Calculated properties

We ran r2SCAN meta-GGA on bismuth molybdenum oxide (Bi2MoO6) [Cmce] and found that its nearest neighbours (Mo–O) is 1.87 Å and its nearest neighbours (Bi–O) is 2.23 Å. We ran r²SCAN+U on elpasolite-type N2H8NaFeF6 and found that its density is 2.45 g/cm³. We ran HSE06 hybrid DFT on silver iodide (AgI) [P-421m] and found that its calculated least direct gap is 2.61 eV and its calculated band gap with spin-orbit coupling is 2.07 eV. In experiments on AgI (wurtzite, P63mc), the band gap is 2.8 eV (300 K). We ran GGA-PBEsol on Hf4SiGe3 [Pm-3m] and found that its formation energy is -0.6 eV per atom. When KEuPSe4 [P21/m] is calculated with revPBE+D3, the spin moment of Eu is 6.75 μB. We ran r2SCAN meta-GGA on Cd6SSe2Te3 [P3m1] and found that its lattice constant a is 4.459 Å, its lattice constant c is 21.85 Å, its density is 5.505 g/cm³ and its mean distance to the nearest neighbour is 2.687 Å. We ran GGA-PBEsol on M-type TaLuO4 [C2/c] (+2% biaxial strain in the (100) plane) and found that its volume is 12 Å³ per atom. Measurements on unstrained TaLuO4 (P2/c) find a volume of 11.92 Å³/atom (diffraction). We ran r2SCAN meta-GGA on K2CaZn2O4 [C2/m] and found that its energy above hull is 49 meV/atom, its cohesive energy is 3.88 eV/atom and its density is 3.77 g/cm³. We ran r²SCAN+U on calcium cerium vanadium oxide (Ca2CeVO6) [P21/c] and found that its mean Bader charge (Ca) is 1.59 e, its mean Bader charge (Ce) is 2.31 e, its mean Bader charge (V) is 2.24 e and its mean Bader charge (O) is -1.29 e. We ran r2SCAN meta-GGA on Y8C3OSe4 [R-3m] and found that its plasma energy is 3.4 eV, its root mean square Fermi speed is 0.58 ×10⁶ m/s, its states of both spins at Fermi level is 0.26 per eV per atom, its electron phonon coupling lambda is 0.32, its transport electron phonon coupling is 0.39 and its phonon energy below which half of the transport coupling lies is 22 meV. When GdRuGa3 [Pm-3m] is calculated with r2SCAN meta-GGA, the formation energy is -0.6 eV per atom. We ran r²SCAN+U shifted to the HSE06 gap on V4O5F7 [P21] and found that its refractive index at 589 nm (at 42° from a) is 1.99, its refractive index at 589 nm (along b) is 2.02 and its refractive index at 589 nm (at 24° from c) is 2.31. We ran r2SCAN meta-GGA on Ag4OF2 [I4/mmm] and found that its resistivity times mean free path along worst axis is 247 ×10⁻¹⁶ Ω m². When the (001) surface plane of La-Cu-Zn compound LaCuZn2 [Cmcm] (top layer Zn, then LaCu) is calculated with r2SCAN meta-GGA, the work function is 4.0 eV. When sodium iron indium oxide (Na3FeIn2O6) [C2/m] is calculated with r²SCAN+U shifted to the HSE06 gap, the refractive index at long wavelengths is 1.90, the electronic permittivity is 3.62, the refractive index at 589 nm is 1.95, the birefringence at long wavelengths is 0.111, the birefringence at 589 nm is 0.127 and the Abbe number is 23. We ran r2SCAN meta-GGA on the (100) surface plane of Fe-Co-Ga compound Fe3CoGa [Cm] and found that its surface energy is 1.9 J/m². When ScBiO2S [P4mm] is calculated with SevenNet-l3i5 (machine-learned potential), the volume is 18 Å³ per atom. When the Hf-Fe-Cu compound Hf4FeCu3 [P4/mmm] is calculated with GGA-PBEsol, the magnetic moment is 0.1 μB per atom. When LiErW2O8 [P2/c] is calculated with r2SCAN meta-GGA (remark: 4f levels left out), the energy above hull is 0.0 meV/atom, the density is 7.75 g/cm³ and the formation energy with spin-orbit coupling is -2.743 eV/atom. When the Sc-Ti-Ir compound Sc2TiIr3 [Cmmm] is calculated with r2SCAN meta-GGA, the electrons per atom (filled shells, Sc 3d) is 1.9, the band centre from the Fermi level (filled shells, Sc 3d) is -3.19 eV, the electrons per atom (filled shells, Ti 3d) is 2.8, the band centre from the Fermi level (filled shells, Ti 3d) is -3.32 eV, the electrons per atom (filled shells, Ir 5d) is 8.0 and the band centre from the Fermi level (filled shells, Ir 5d) is -3.42 eV. We ran r2SCAN meta-GGA on Zn2Rb2As2Br [I4/mmm] and found that its formation energy is -0.9 eV per atom. We ran r²SCAN+rVV10 on V2TeSe3 [Pm] and found that its exfoliation energy is 22.77 meV/Å². When radium strontium copper oxide (RaSrCu4O8) [Pmmm] is calculated with HSE06 hybrid DFT, the calculated band gap is 2.6 eV. We ran r2SCAN meta-GGA on YSc4S5 [Immm] and found that its colour CIELAB (L*) is 85, its colour CIELAB (a*) is -2, its colour CIELAB (b*) is 42 and its colour CIELAB (C*) is 42. When niobium molybdenum nitride (Nb3MoN3) [Immm] is calculated with DFT-LDA, the density of states within about 0.2 eV of the Fermi level is 0.323 states/eV per atom. When sodium calcium vanadium chloride (NaCaVCl6) [P-31c] is calculated with r²SCAN+U+rVV10, the nearest neighbours (V–Cl) is 2.40 Å, the nearest neighbours (Ca–Cl) is 2.71 Å and the nearest neighbours (Na–Cl) is 2.80 Å. When cesium protactinium uranium selenide (Cs2PaUSe6) [Fm-3m] is calculated with r²SCAN+rVV10, the electron effective mass is 2.50 electron masses. When tantalum titanium germanide (Ta2TiGe) [Cmcm] is calculated with GGA-PBEsol, the density of states within about 0.2 eV of the Fermi level is 0.722 states/eV per atom, the shear modulus (Hill average) is 57.39 GPa, the Young's modulus (Hill average) is 155.8 GPa, the Poisson's ratio (Hill average) is 0.357, the longitudinal speed of sound in a polycrystal is 4.581 km/s and the transverse speed of sound in a polycrystal is 2.159 km/s. When Ba0.5Ca0.5TiO3/SrSnO3 on KTaO3(001) is calculated with a dielectric-dependent hybrid with spin–orbit coupling, the hole barrier from the first layer into the second is 0.961 eV, the calculated first layer's gap is 3.302 eV and the calculated second layer's gap is 4.530 eV. When mobile holes (h⁺) in CuAu-ordered GaInP2 is calculated with r²SCAN with spin–orbit coupling, the Seebeck coefficient at 300 K (doping 1e+18 per cm³) is 466 μV/K, the Seebeck coefficient at 300 K (doping 1e+19 per cm³) is 278 μV/K, the Seebeck coefficient at 300 K (doping 1e+20 per cm³) is 124 μV/K and the Seebeck coefficient at 300 K (doping 1e+21 per cm³) is 46 μV/K. When Ag5Br4F [R3m] is calculated with r²SCAN+rVV10, the field gradient Vzz (F) is 0.38 ×10²¹ V/m² and the field gradient's asymmetry (F) is 0.00. We ran r²SCAN+rVV10 with HSE06 band edges on Re on W's site in WMoSe4 [P-6m2] and found that its emission width at 300 K (hole capture at charge 0) is 0.24 eV.